Calculations on holes in YScO3 (P63/mmc) with HSE06 + spin-orbit coupling yield a Seebeck coefficient at 900 K (doping 1e+18 per cm³) of 817 μV/K, a Seebeck coefficient at 900 K (doping 1e+19 per cm³) of 619 μV/K, a Seebeck coefficient at 900 K (doping 1e+20 per cm³) of 422 μV/K and a Seebeck coefficient at 900 K (doping 1e+21 per cm³) of 233 μV/K.
With r²SCAN + spin-orbit coupling, we obtain for holes in AlVO₄ (aluminium orthovanadate) (P6₃mc) a Seebeck coefficient at 900 K (doping 1e+18 per cm³) of 858 μV/K, a Seebeck coefficient at 900 K (doping 1e+19 per cm³) of 660 μV/K, a Seebeck coefficient at 900 K (doping 1e+20 per cm³) of 461 μV/K and a Seebeck coefficient at 900 K (doping 1e+21 per cm³) of 262 μV/K.
With optB88-vdW, we obtain for CrNi₄ (I4/m) a volume of 10.8 Å³ per atom.
Calculations on Al₄HfO₈ (C2/m) with G0W0@r²SCAN yield a theoretical excess of the least direct gap over the band gap by G0W0, before the exciton of 0.06 eV.
Calculations on Ge₅Si₃Sn₂ (R3m) with r²SCAN yield a lowest optical phonon at the zone centre (negative if imaginary) of 40.16 cm⁻¹.
Calculations on In3Ga2P4As (Imm2) with r²SCAN-L yield a hole mass (harmonic mean over directions) of 0.163 m_e.
Calculations on HPSr (P2₁/m) with r²SCAN yield a distance to the next valence band of 0.00 eV.
With r²SCAN+rVV10, we obtain for Ba₂Cu₂PuSe₅ (C2/m) an electron density of states mass of 14 m_e, an effective density of conduction states at 300 K of 1.3e+21 per cm³, a distance to the next conduction band of its spin of 0.00 eV, a hole mass of 1.1 m_e, a hole density of states mass of 1.5 m_e and an effective density of valence states at 300 K of 4.7e+19 per cm³.
Calculations on KPrS₄Si (P2₁) with r²SCAN+rVV10 and r²SCAN (remark: signs depend on the cell's orientation) yield a piezoelectric strain coefficient (d34) of -4.5 pC/N and a piezoelectric strain coefficient (d36) of 2.5 pC/N.
Calculations on Zr on Mg's site in Mg6ZrO8 (Fm-3m) with r²SCAN with HSE06 band edges (remark: The perfect crystal gains by a distortion that a defect or a carrier set off in another calculation, so it is probably unstable at 0 K, and these numbers are for the undistorted form) yield a zero phonon line (hole capture at charge +1) of 4.51 eV, a relaxation energy (hole capture at charge +1) of 1.41 eV, a mean phonon energy (hole capture at charge +1) of 66 meV, a lower bound on the Huang Rhys factor (hole capture at charge +1) of 21.2 and an emission peak if radiative (hole capture at charge +1) of 3.10 eV.
With GGA-PBEsol, we obtain for AuI₄Rb₅ (I4/mmm) (using the Cs₅AuI₄ cell parameters) a lowest optical phonon at the zone centre (negative if imaginary) of 14.93 cm⁻¹, a mean electronic relative permittivity of 2.789, a long-wavelength refractive index (mean over directions) of 1.670 and a birefringence (extraordinary less ordinary index) of -0.003.
Calculations on CaIn₄Pd (Cmcm) with r²SCAN yield a mean Bader basin volume (Ca) of 15.3 Å³, a mean Bader basin volume (Pd) of 22.9 Å³ and a mean Bader basin volume (In) of 25.9 Å³.
With r²SCAN, we obtain for B₇CoZr₃ (Cmcm) a mean Bader charge (Zr) of 1.63 e, a mean Bader charge (Co) of 0.22 e and a mean Bader charge (B) of -0.73 e.
Calculations on Cs₂FeSe₂ (Ibam) with r²SCAN+rVV10 yield an effective density of valence states at 300 K of 1.4e+21 per cm³, a distance to the next valence band of its spin of 0.00 eV and a distance to the valence top of the other spin of 0.37 eV.
Calculations on a neutral As-on-Sc antisite (next to 2 As, 1 S and 3 Te) in Sc8As3Te4S (R-3m) (32-atom cell) with r²SCAN yield a mean outward shift of the defect site's first shell of neighbours of 0.159 Å and a largest shift of a host atom of 0.364 Å.
With r²SCAN, we obtain for Ir₆SnZn₅ (Immm) a reflectance (450 nm) of 46 %, a reflectance (550 nm) of 46 %, a reflectance (633 nm) of 43 % and a reflectance (650 nm) of 43 %.
Calculations on the orthorhombic Ta₃N₅(001)/trigonal La₂O₃(0001) heterojunction with r²SCAN+rVV10 with HSE06 band edges yield a valence offset (film less substrate) of 1.10 eV and a conduction offset (film less substrate) of -1.94 eV.
With r²SCAN+rVV10 with HSE06 band edges, we obtain for the Ag(111)/Nb₂O₅(100) (B-type pentoxide type) interface an electron barrier of 0.336 eV.
With HSE06, we obtain for UO₃ (uranic oxide) (P4/mbm) a volume of 18.2 Å³ per atom. In the lab, UO3 (Pm-3m) shows a volume of 17.82 Å³/atom (diffraction).
With r²SCAN, we obtain for AgF₆Ir (R-3) an energy above hull of 0.0 meV/atom, a cohesive energy of 3.51 eV/atom, a density of 5.92 g/cm³ and a formation energy with spin-orbit coupling of -1.633 eV/atom.
Calculations on O₆RhRuSr₂ (R-3) with HSE06 yield a theoretical least direct gap of 1.44 eV.
With r²SCAN, we obtain for PoSe₂Y₂ (Immm) a r2SCAN gap without the coupling of 1.67 eV.
Calculations on AlCo₂GaMn₂Pt₂ (Pmn2₁) (SL with (m, n) = (2, 2)) with r²SCAN yield a magnetic moment of 1.26 μB per atom.
With r²SCAN, we obtain for Ga₅HfRh₆ (Cmmm) an elastic constant (C44) of 91.6 GPa, an elastic constant (C55) of 86.5 GPa and an elastic constant (C66) of 111 GPa.